First-principles data

Crystal  Symmetry  Case  Theory  Remark  Result  experimental value
ordered ZrBr1.5Cl1.5  Pm, monoclinic  -  HSE06  -  theoretical minimum direct band gap 1.08 eV; theoretical E_gap with SO coupling 0.93 eV  -
Cs2KNp3O12  R-3m, rhombohedral  -  HSE06  -  theoretical minimum direct band gap 2.75 eV; theoretical E_gap with SO coupling 2.32 eV; theoretical min. direct gap (incl. SOC) 2.32 eV  -
Rb2SiBrCl5  I4mm, tetragonal  -  HSE06  -  theoretical minimum direct band gap 3.84 eV; theoretical E_gap with SO coupling 3.72 eV; theoretical min. direct gap (incl. SOC) 3.72 eV  -
Ca2PtPuO6  C2/m, monoclinic  -  HSE06  -  theoretical minimum direct band gap 1.71 eV  -
potassium germyl  P2_1/m, monoclinic  -  HSE06  -  theoretical minimum direct band gap 3.25 eV; theoretical E_gap with SO coupling 3.11 eV  -
ScAsO4  P2/c  no spin  HSE06  -  theoretical minimum direct band gap 5.19 eV; theoretical density 4.97 g/cc  -
CsCdCrCl6  P312, trigonal  -  HSE06  -  theoretical minimum direct band gap 4.23 eV  -
Be3Al2C3  P3m1, trigonal  -  HSE06  -  theoretical minimum direct band gap 3.04 eV  -
MgSb2Te4  R-3m, rhombohedral  -  HSE06  -  theoretical minimum direct band gap 0.77 eV; theoretical E_gap with SO coupling 0.46 eV; theoretical min. direct gap (incl. SOC) 0.46 eV  -
rhombohedral silver tantalate  R3c, rhombohedral  -  PBE0  -  theoretical minimum direct band gap 4.37 eV  -
SrLaScO4  Cmc2_1, orthorhombic  -  HSE06  -  theoretical minimum direct band gap 5.40 eV; theoretical E_gap with SO coupling 5.40 eV  -
palladium thiophosphate  P-3m1, trigonal  -  HSE06+D3  -  theoretical minimum direct band gap 2.82 eV  -
SrCdSeS  R3m, rhombohedral  -  HSE06+D3  -  theoretical minimum direct band gap 3.01 eV; theoretical density 5.41 g/cc; energy relative to competing phases 74 meV atom⁻¹  -
GeWO4  C2/c, monoclinic  -  HSE06  -  theoretical minimum direct band gap 2.65 eV; theoretical E_gap with SO coupling 2.57 eV  -
Cd2SiTe4  I-42m, tetragonal  -  HSE06  -  theoretical minimum direct band gap 2.44 eV; theoretical E_gap with SO coupling 2.13 eV; theoretical min. direct gap (incl. SOC) 2.14 eV  -
Cs2Ag2TiS4  P4_2/mcm, tetragonal  after r2SCAN+rVV10 structural relaxation  HSE06  -  theoretical minimum direct band gap 2.88 eV  -
KWF5  C2/c, monoclinic  -  HSE06  -  theoretical minimum direct band gap 2.60 eV  -
orthorhombic zinc monoantimonide  -  at the r2SCAN geometry  DD-r2SCANH  -  theoretical minimum direct band gap 0.83 eV  -
Rb2MnU3O12  R-3m, rhombohedral  -  r2SCAN+U  -  theoretical minimum direct band gap 2.13 eV; theoretical E_gap with SO coupling 1.62 eV  -
Ga2CrMoO6  C2/c  -  HSE06  -  theoretical minimum direct band gap 2.96 eV  -
Fr2Rb2OAt2  I4/mmm, tetragonal  -  r2SCAN+rVV10  -  theoretical minimum direct band gap 1.03 eV; theoretical E_gap with SO coupling 1.02 eV; theoretical min. direct gap (incl. SOC) 1.02 eV  -
manganese(III) sulfate  R-3, rhombohedral  -  HSE06  -  theoretical minimum direct band gap 1.69 eV  -
SrMg2V2O8  I41cd  -  HSE06  -  theoretical minimum direct band gap 5.29 eV; theoretical E_gap with SO coupling 5.22 eV  -
V3As2O9  P4bm, tetragonal  -  HSE06  -  theoretical minimum direct band gap 3.87 eV  -
C2H10Co2F4N2O6P2  C2/c, monoclinic  -  HSE06  -  theoretical minimum direct band gap 4.90 eV  -
monoclinic Cu2SiS3  -  -  HSE06  -  theoretical minimum direct band gap 2.46 eV  band gap = 2.56 eV (powder)
Sr2YSb3Te8  C2/m  -  HSE06  -  theoretical minimum direct band gap 1.58 eV; theoretical E_gap with SO coupling 0.90 eV  -
LiBaVCl6  P312, trigonal  -  r2SCAN+U+rVV10  -  theoretical minimum direct band gap 1.52 eV  -
BaPr2PdO5  P4/mbm, tetragonal  -  HSE06  4f levels left out  theoretical minimum direct band gap 4.21 eV  -
Ni2V4O9  Cc  -  HSE06  -  theoretical minimum direct band gap 1.99 eV; theoretical density 5.23 g/cc; energy relative to competing phases 26 meV atom⁻¹  -